Computed values

When a Va_O center in Bi₂MgO₄ (bismuth magnesium oxide) (space group C2/m, #12) (4i site at (0.38, 0, 0.55)) is calculated with DD-RSH-CAM (remark: further charges may be stable), the (0/2+) transition level above the valence band is 3.10 eV and the (0/2+) transition level below the conduction band is 0.96 eV.
When Pb₂B₂O₅ (space group P1, #1) is calculated with r2SCAN, the average volume per atom is 13.5 A^3/atom.
We ran phonons alone in PBEsol, with the spins held in order, at 300 K on the Co-Ni compound CoNi₂ (space group Pnma, #62) and found that its phonon-limited electrical resistivity at 300 K is 1.94 micro-ohm cm and its electron mean free path due to electron-phonon scattering at 300 K is 73.2 nm.
When magnesium aluminate spinel is calculated with PBEsol (remark: without LO-TO splitting), the maximum zone-center phonon frequency (no LO-TO splitting) is 742 cm^-1. When it is measured, the highest zone-centre phonon is 782 cm⁻¹ (cubic spinel, single crystal, Raman spectroscopy).